Laboratory data

ScGaNi2 (Fm-3m, 16 atoms per cell, diffraction) was studied experimentally, and its unit-cell volume equals 218.7 Å³.